At the PET-MAD-S 1.6 (machine-learned potential) level, Cu<sub>2</sub>InAlS<sub>2</sub>Te<sub>2</sub> (space group P1) shows a volume of 23.9 Å³/atom.
According to HSE06, Mg<sub>2</sub>Pb<sub>3</sub>Se<sub>3</sub>S<sub>2</sub> (space group Imm2) ([100] axis strained uniaxially by +1.5%) has a volume of 25.1 Å³/atom.
In experiments on ErHP4O12 (P21/c), the volume is 12.63 Å³/atom (diffraction). According to r²SCAN, ErHP<sub>4</sub>O<sub>12</sub> (space group P2<sub>1</sub>/c) has a volume of 12.6 Å³/atom.
At the r²SCAN+U+rVV10 level, CoSnO<sub>4</sub> (space group R-3m) shows a volume of 11.5 Å³/atom.
According to r²SCAN+D3(BJ), C<sub>28</sub>H<sub>10</sub>F<sub>8</sub>Te<sub>4</sub> (space group P2<sub>1</sub>/c) has a volume of 12.4 Å³/atom.
According to HSE06, ZnTi<sub>3</sub>O<sub>7</sub> (space group Cc) has a volume of 10.2 Å³/atom.
At the r²SCAN+rVV10 level, N<sub>2</sub>S<sub>4</sub>O<sub>2</sub> (space group P-1) shows a volume of 18.1 Å³/atom.
At the r²SCAN level, Ni<sub>4</sub>ZnN (space group C2/c) shows a volume of 10.4 Å³/atom.
Experimentally, Mg3BN3 (P63/mmc) has a volume of 12.46 Å³/atom (diffraction). According to HISS, Mg<sub>3</sub>BN<sub>3</sub> (space group P4/mmm) has a volume of 10.5 Å³/atom.
At the r²SCAN level, Cs<sub>2</sub>EuF<sub>6</sub> (space group P-3m1) shows a volume of 20.3 Å³/atom.
At the r²SCAN+rVV10 level, ScSb<sub>3</sub>Te<sub>6</sub> (space group C2/c) shows a volume of 33.3 Å³/atom.
At the r²SCAN+U+rVV10 level, K2InVI6 (space group R3) shows a volume of 38.8 Å³/atom.
As measured, SnTe (Fm-3m) has a volume of 31.55 Å³/atom (diffraction). According to LDA, SnTe (space group P63/mmc) has a volume of 31.1 Å³/atom.
At the r²SCAN level, La<sub>3</sub>Mg<sub>7</sub>Al<sub>4</sub> (space group C2/m) shows a volume of 24.9 Å³/atom.
According to HSE12, Mn<sub>2</sub>Fe<sub>5</sub>Al (space group I4/mmm) (remark: doubtful: it relaxed to a cell whose proportions differ from the given one's by over 8%) has a volume of 14.4 Å³/atom.
As measured, K3Ir(CN)6 (Pbcn) has a volume of 18.91 Å³/atom (296 K, diffraction). According to r²SCAN, K<sub>3</sub>Ir(CN)<sub>6</sub> (space group Pbcn) has a volume of 18.9 Å³/atom.
At the PBEsol level, K<sub>3</sub>TaTe<sub>4</sub> (space group I-43m) shows a volume of 37.5 Å³/atom.
According to PBEsol, TaCr2Mn (space group F-43m) (-1.2% biaxial strain in the (111) plane) has a volume of 12.4 Å³/atom.
According to PET-OMAD-S (machine-learned potential), Ba<sub>2</sub>SrZn (space group Cmm2) has a volume of 42.5 Å³/atom.
According to r²SCAN+rVV10, Mn2Sc2Se5 (space group Cm) has a volume of 22.9 Å³/atom.
According to r²SCAN, a random solid solution of YMg<sub>0.733</sub>Au<sub>0.267</sub> (space group Pm-3m) has a volume of 26.3 Å³/atom.
Measurements on NbSbO4 (Pna21) find a volume of 13.47 Å³/atom (diffraction). According to r²SCANh, NbSbO<sub>4</sub> (space group Pna2<sub>1</sub>) has a volume of 13.5 Å³/atom.
According to r²SCAN, ScHf<sub>2</sub>ZrTaC<sub>5</sub> (space group R3m) has a volume of 12.3 Å³/atom.
At the r²SCAN level, AgScSnO4 (space group I-4) shows a volume of 17.9 Å³/atom.